* CsHgF$_3$(110) grown on Mg$_2$Sn(110): r²SCAN+rVV10 interface separation energy 2.44 J/m2, shortest distance across the interface 1.88 Å
* BaPt4Ge12 in Im-3, Ge and Pt on each other's sites, charge: 0: DFT (r2SCAN) close anti-site pair energy 1.34 eV
* Ge$_3$Mg$_2$O$_8$ in C2/m, monoclinic: r²SCANh (remark: without LO-TO splitting) ω$_{max}$(Γ) 785 cm^-1
* SSeZr$_3$ in Cmcm, orthorhombic: DFT (r2SCAN) unit-cell parameter a 5.072 Å, lattice parameter b 16.30 Å, c 5.079 Å, calculated density 6.085 g/cm3, nearest-neighbor distance averaged over all atoms 2.670 Å
* Hf2S3 in Cc: DFT (r2SCAN) elastic constant C$_{11}$ 163 GPa, elastic constant C$_{12}$ 50.2 GPa, elastic constant C$_{13}$ 59.6 GPa, elastic constant C$_{22}$ 162 GPa, elastic constant C$_{23}$ 58.8 GPa, elastic constant C$_{33}$ 143 GPa
* Hf$_3$In$_2$ in R$\bar{3}$m, rhombohedral, P = 2 GPa: DFT (PBEsol) average volume per atom 20.7 Å³/atom
* Ba$_2$Ca$_2$Rh in C2/m, monoclinic: r²SCAN+rVV10 logarithmic derivative of the magnetic moment with respect to volume 0.44, hydrostatic bulk modulus 13.7 GPa
* Cs$_2$InP$_2$Rb in Ibam, orthorhombic, missing Rb atom: r²SCAN+rVV10 with HSE06 band edges emission bandwidth at room temperature for electron capture by a center of charge 0 0.27 eV
* Al$_{16}$Pt$_7$Zr$_6$ in Fm$\bar{3}$m, cubic: DFT (r2SCAN) unscreened free-carrier plasma energy ħω_p 2.73 eV, solar absorptance α$_s$ (opaque) 49 %, visible light transmittance of a 10 nm film 21 %, mean imaginary part of the interband dielectric function from 800 to 2500 nm 22
* MnNi$_{15}$Sb$_4$ in P4/mmm, tetragonal: DFT (r2SCAN) Sb 5p PDOS per atom integrated over occupied states 3.6, Sb 5p-band center vs. E$_F$ (occupied states) -5.51 eV
* Cu$_2$SiSr in R$\bar{3}$m, rhombohedral, (10$\bar{1}$1) facet, half a plane of Sr termination above Cu: DFT (r2SCAN) average surface stress (f$_{xx}$ + f$_{yy}$)/2 (positive in tension) 0.0 N/m
* Ag2CuPTe4 in I-4, #82: r²SCAN + SOC (remark: The undoped crystal's own electrons and holes change the coefficient by 10 μV/K or more up to 10¹⁹ per cm³ at 300 K, up to 10²⁰ at 600 K and up to 10²⁰ at 900 K, and the second set's often at heavier doping and lower temperature too. Those values hang on the overlap, and on giving electrons and holes the same relaxation time. r2SCAN can close a real gap. HSE06 gives these bands a gap of 0.37 eV) undoped electrical conductivity over relaxation time along the a axis at room temperature 2.2 ×10¹⁸ per Ω m s, undoped electrical conductivity over relaxation time along the a axis at 600 K 4.6 ×10¹⁸ per Ω m s, undoped electrical conductivity over relaxation time along the a axis at 900 K 8.2 ×10¹⁸ per Ω m s, σ$_{cc}$/τ at zero doping and T = 300 K 1.9 ×10¹⁸ per Ω m s, σ$_{cc}$/τ at zero doping and T = 600 K 3.9 ×10¹⁸ per Ω m s, σ$_{cc}$/τ at zero doping and T = 900 K 6.5 ×10¹⁸ per Ω m s
* F$_8$Ge$_2$Zr in C2/m, monoclinic, n-type conduction: HSE06 + SOC peak τ-scaled power factor σS²/τ at room temperature 15 ×10¹⁰ W/(m K² s), peak τ-scaled power factor σS²/τ at 600 K 19 ×10¹⁰ W/(m K² s), peak τ-scaled power factor σS²/τ at 900 K 18 ×10¹⁰ W/(m K² s)
* H$_2$HfSe in R$\bar{3}$m, rhombohedral: r²SCAN+D3(BJ) minimum optical phonon frequency ω$_{min}$ at the Γ point (imaginary modes negative) 43.54 cm^-1
* KRhTe$_2$ in P$\bar{3}$m1, trigonal: r²SCAN + SOC energy separation of the spin-split valence bands 0.00 meV, valence-band spin-splitting strength α$_v$ 0.00 eV Å, energy separation of the spin-split conduction bands 0.00 meV, conduction-band spin-splitting coefficient α 0.00 eV Å
* silicon diphosphate (SiP$_2$O$_7$) in P6$_3$/m, hexagonal, substitutional F on the O site, lattice site 12i, frac. coords [0.06, 0.33, 0.09]: r²SCAN with HSE06 band edges free-to-bound emission linewidth at room temperature (hole capture in charge state -1) 0.92 eV
* EuMnSbF in P4/nmm: DFT (r2SCAN) average volume per atom 21.4 Å³/atom; vs experiment: volume = 21.93 Å³/atom (293 K, diffraction)
* hafnium(IV) oxide (HfO$_2$) in Pbcn, orthorhombic: DFT (r2SCAN) energy above hull (E$_{hull}$) 27 meV per atom, energy of cohesion 7.79 eV/atom, calculated density 9.51 g/cm3, DFT+SOC formation energy -3.771 eV/atom; vs experiment: HfO2 (monoclinic, P21/c): formation enthalpy = -1144.7 kJ/mol (298 K); HfO2 (phase not stated): cohesive energy = 7.98 eV per atom (atomization enthalpy at 298 K, from measured heats, thermochemical cycle); HfO2 (tetragonal, P42/nmc): density = 10 g/cm³
* ZnO(11$\bar{2}$0) grown on Ag$_2$SO$_4$(001), lattice match 2: r²SCAN+rVV10 interface separation energy 0.925 J/m2, shortest distance across the interface 2.09 Å, interfacial dipole shift -0.0910 eV
* 3R β-cuprous thiocyanate, substitutional Si on the N site: r²SCAN with HSE06 band edges (0/1+) defect level above the top of the valence band 0.50 eV, (0/1+) defect level below the bottom of the conduction band 2.92 eV, (1-/0) defect level above the top of the valence band 1.41 eV, (1-/0) defect level below the bottom of the conduction band 2.01 eV
* Ag$_3$Pt in Pm$\bar{3}$m, cubic: HISS minimum optical phonon frequency ω$_{min}$ at the Γ point (imaginary modes negative) 113.2 cm^-1
* HfO$_6$PtSr$_2$ in Fm$\bar{3}$m, cubic: MACE-MPA-0 (machine-learned potential) E$_f$ -2.61 eV/atom
* Ga$_6$Ir$_5$Ni in P2/m, monoclinic: DFT (r2SCAN) electronic density of states N(E$_F$) with SO coupling 0.30 per eV per atom
* CaAu4In5 in C2/m: DFT (r2SCAN) average volume per atom 23.4 Å³/atom
* Ge$_4$Pt$_3$Rh in Pm, monoclinic: DFT (r2SCAN) mean net atomic charge of Rh from Bader analysis -0.37 e, mean net atomic charge of Pt from Bader analysis -0.66 e, mean net atomic charge of Ge from Bader analysis 0.59 e
* ordered YTe$_{0.2}$S$_{0.8}$ in C2/m, monoclinic: DFT (r2SCAN) Re(ε) at 633 nm -5.8, Im(ε) at 633 nm 3.7
* F$_9$RbTe$_2$ in P$\bar{1}$, triclinic: r²SCAN+rVV10 average volume per atom 16.0 Å³/atom
* AgAuPd in I4mm, tetragonal: SevenNet-l3i5 (machine-learned potential) minimum optical phonon frequency ω$_{min}$ at the Γ point (imaginary modes negative) 89.05 cm^-1
* Cl$_3$Er$_2$N in C2/m, monoclinic: r²SCAN+rVV10 (remark: 4f levels left out) calculated lowest direct bandgap 2.98 eV
* B$_3$O$_8$Rb$_2$Sb in P2$_1$/c, monoclinic, missing O atom, Wyckoff 4e, fractional coordinates (0.05, 0.65, 0.71), defect formation energy minimized over allowed chemical potentials: r²SCAN with HSE06 band edges (remark: further charges may be stable) midgap formation energy 1.10 eV
* ordered In$_{0.5}$Al$_{0.5}$P in P$\bar{4}$m2, tetragonal, temperature: 300: r²SCAN+rVV10 highest principal lattice thermal conductivity (LTC) at room temperature from an r2SCAN phonon BTE calculation 41.84 W m-1 K-1, isotope-pure κ$_{ph}$ at room temperature, averaged over directions (BTE, r2SCAN) 37.72 W m-1 K-1, four-phonon scattering fraction for heat-carrying modes at room temperature from the Boltzmann transport equation with r2SCAN 8.0 %, phonon mean-free-path at a normalised accumulated thermal conductivity of 0.5 at room temperature (Peierls–Boltzmann equation, r²SCAN) 295.2 nm, κ$_L$ along a at room temperature (BTE, r2SCAN) 41.84 W m-1 K-1, κ$_{lat}$,b (300 K, BTE, r2SCAN) 41.84 W m-1 K-1
* ordered Ba$_{0.5}$Ca$_{0.5}$Te$_2$ in P4/nbm, tetragonal, missing Ba atom, in the growth environment that most promotes this defect: r²SCAN+rVV10 with HSE06 band edges (remark: further charges may be stable) midgap formation energy -0.14 eV